Simulation summary

## Ni2HfO5 (P1)
r²SCAN+U results
enthalpy of formation: -1.9 eV per atom

## CeAgO (P4/nmm)
MACE-MPA-0 (machine-learned potential) results
frequency of the lowest Γ-point optical mode (negative values denote imaginary frequencies): 55.31 cm-1

## double perovskite calcium orthotellurate, N at the O position (N_O), at (0.17, 0.18, 0.45) on a 4e lattice site
r²SCAN with HSE06 band edges results
trap level E_t − E_v (1+/0): 1.43 eV
donor ionization energy (1+/0): 4.03 eV
acceptor ionization energy (0/1-): 2.53 eV
trap depth E_c − E_t (0/1-): 2.92 eV

## ordered In0.5Al0.5Se (I4/mcm)
HSE06 + SOC results
Seebeck coefficient along a at zero doping and T = 300 K: 35 μV/K
Seebeck coefficient along a at zero doping and T = 600 K: 58 μV/K
Seebeck coefficient along a at zero doping and T = 900 K: 71 μV/K
intrinsic Seebeck coefficient along the c axis at 300 K: -12 μV/K
intrinsic Seebeck coefficient along the c axis at 600 K: -25 μV/K
intrinsic Seebeck coefficient along the c axis at 900 K: -33 μV/K

## Ba3In2P4 (C2/c)
HSE results
magnetization M: 0.0 μB per atom

## RbPdUS3 (Cmcm)
r²SCAN+rVV10 shifted to the HSE06 gap results
refractive index extrapolated to infinite wavelength: 2.97
ion-clamped dielectric constant: 8.79
n(589 nm): 2.66
birefringence Δn at long wavelengths: 0.966
Δn at 589 nm: 0.947
direct-transition absorption onset at α = 1 × 10⁴ cm⁻¹: 1.28 eV

## K4EuSi3O9 (Ama2)
r²SCAN results
hull distance: 0.0 meV/atom
atomization energy per atom: 5.40 eV per atom
density: 3.43 g cm⁻³

## BiSbTe3 (P2/m), negative charge carriers (e⁻)
r²SCAN + SOC results
remark: The undoped crystal's own electrons and holes change the coefficient by 10 μV/K or more up to 10¹⁹ per cm³ at 300 K, up to 10¹⁹ at 600 K and up to 10²⁰ at 900 K, and the second set's often at heavier doping and lower temperature too. Those values, of which some even have their sign reversed, hang on the gap, and on giving electrons and holes the same relaxation time. r2SCAN usually makes a gap too narrow. HSE06 gives these bands a gap of 0.12 eV
Seebeck coefficient at 600 K and a carrier concentration of 1e+18 cm⁻³: 38 μV/K
Seebeck coefficient at 600 K and a carrier concentration of 1e+19 cm⁻³: -26 μV/K
Seebeck coefficient at 600 K and a carrier concentration of 1e+20 cm⁻³: -95 μV/K

## MnRhO2(SeO3) (P21/c)
HSE06+D3 results
density: 5.93 g cm⁻³

## Mg2Au3Ga2 (C2/m)
r²SCAN results
absolute value of the nuclear quadrupole coupling constant of gallium: 36.9 MHz
highest Ga NQR frequency: 21.3 MHz

## amorphous Ga0.9B0.1O1.5 on GaN
dielectric-dependent PBE0 results
remark: a learned potential made the glass
calculated E_g (insulator): 5.128 eV

## NaTlTiF6 (P312)
r²SCAN results
sodium electric field gradient (V_zz): 0.66 ×10²¹ V/m²
asymmetry parameter of the electric field gradient at Na: 0.00
absolute value of the nuclear quadrupole coupling constant of sodium: 1.66 MHz
highest Na NQR frequency: 0.832 MHz
thallium electric field gradient (V_zz): -2.87 ×10²¹ V/m²
asymmetry parameter of the electric field gradient at Tl: 0.00

## Sc2MnRh9 (P4/mmm)
r²SCAN results
scandium electric field gradient (V_zz): 0.04 ×10²¹ V/m²
asymmetry parameter of the electric field gradient at Sc: 0.90
absolute value of the nuclear quadrupole coupling constant of scandium: 0.225 MHz
highest Sc NQR frequency: 0.044 MHz
manganese electric field gradient (V_zz): 0.32 ×10²¹ V/m²
asymmetry parameter of the electric field gradient at Mn: 0.69

## PbCd2SeTe2 (P3m1), P = 2 GPa
PET-OMAD-S (machine-learned potential) results
cell volume per atom: 34 A^3/atom

## rock-salt SnTe (Fm-3m)
r²SCAN+rVV10 results
Pugh's ductility index (B/G): 1.47
longitudinal acoustic velocity: 3.72 km/s
shear-wave speed c_s: 2.22 km/s
Debye-averaged speed of sound: 2.45 km/s
Debye temperature: 231 K
minimum lattice thermal conductivity: 0.45 W/mK
observed: longitudinal speed of sound = 3.23 km/s (298 K), transverse speed of sound = 1838 m/s, mean speed of sound = 2.066 km/s (polycrystal, 295 K, ultrasonic pulse-echo), Debye temperature = 140 K (cubic)

## MgInCrO4 (P4122), at 600 K
r²SCAN+U results
wavenumber below which vibrational modes carry 50% of the heat current: 71 cm-1
wavenumber below which vibrational modes carry 90% of the heat current: 218 cm-1

## HfZr2Ni4As4 (Pm)
r²SCAN results
cell volume per atom: 16 A^3/atom

## TaNbAs4 (P2/c), 2 + 2 superlattice
MACE-MPA-0 (machine-learned potential) results
Hill-averaged shear modulus G_H: 81.22 GPa
Hill-averaged Young's modulus: 205.6 GPa
Poisson's ratio (Voigt–Reuss–Hill average): 0.265
polycrystalline longitudinal elastic wave velocity v_l: 5.395 km/s
polycrystalline transverse sound velocity: 3.049 km/s
elastic-constant Debye temperature T_D: 384.0 K

## ThIr3B2 (P6/mmm)
r²SCAN results
ε″ (interband, 0.5 eV): 47
ε″ (interband, 0.75 eV): 31
ε″ (interband, 1 eV): 19
ε″ (interband, 1.25 eV): 16
ε″ (interband, 1.5 eV): 18
ε″ (interband, 2 eV): 15

## spinel zinc indate (Fd-3m), native In interstitial (In_i), under the most favorable growth conditions for the defect
r²SCAN with HSE06 band edges results
remark: further charges may be stable
E_form at the VBM (q = +3): -6.54 eV
E_form at the VBM (q = +2): -3.83 eV
E_form at the VBM (q = 0): 1.94 eV

## Y2Zn16Si (R3m)
r²SCAN results
PDOS(E_F) of yttrium 4d orbitals per eV per atom of Y: 0.57
PDOS(E_F) of zinc 3d orbitals per eV per atom of Zn: 0.006
PDOS(E_F) of silicon 3p orbitals per eV per atom of Si: 0.16

## CaIr(BO3)2 (R-3)
r²SCAN shifted to the HSE06 gap results
refractive index extrapolated to infinite wavelength: 2.14
ion-clamped dielectric constant: 4.58
birefringence Δn at long wavelengths: 0.259
Δn at 589 nm: 1.141
direct-transition absorption onset at α = 1 × 10⁴ cm⁻¹: 1.93 eV

## Rb2NaCrH6 (Fm-3m)
r²SCAN results
hull distance: 0.0 meV/atom
atomization energy per atom: 2.30 eV per atom
density: 2.87 g cm⁻³

## MgBe5As2Se3 (Imm2)
r²SCAN+rVV10 results
magnetization M: 0.0 μB per atom